CsC6 (space group P63/mmc)
functional: r²SCAN
average QTAIM atomic volume of Cs: 39.7 Å^3
average QTAIM atomic volume of C: 9.2 Å^3

MoP (space group Cmcm, no. 63)
functional: LDA
volume per atom: 13.5 Å³/atom
measured: MoP (P-6m2): volume = 14.35 Å³/atom (diffraction)

Sr2SiSe4 (space group Ama2), at 300 K
functional: r2SCAN+rVV10
heat-carrier mean free path (median): 7.2 nm
median velocity of the phonons responsible for heat conduction: 1.6 km s⁻¹
thermal-conductivity-weighted median phonon lifetime: 4.6 ps

C49-TiSi2–Si(001) interface, with interfacial Se
functional: r²SCAN
interfacial energy: 1.21 J m-2

Hg2PaCl5 (space group I4/mmm, no. 139)
functional: r2SCAN+rVV10
distance between the nearest protactinium and chlorine atoms: 2.54 Å
closest Hg–Hg contact distance: 2.75 Å

PbSe (space group Cmcm, no. 63)
functional: optB86b-vdW
interlayer sliding barrier: 3.85 meV Å⁻²
interlayer slip barrier (harder-to-shear interface if there are two): 3.85 meV Å⁻²

Ga5AlN4As2 (space group P3m1, no. 156)
functional: HSE06
volume per atom: 15.0 Å³/atom

I4/mmm Bi2O2Se(103) on F-43m GaSb(110)
functional: r2SCAN+rVV10
ideal work of separation (W_sep): 0.67 J m-2
shortest nearest-neighbor distance across the interface: 1.88 Å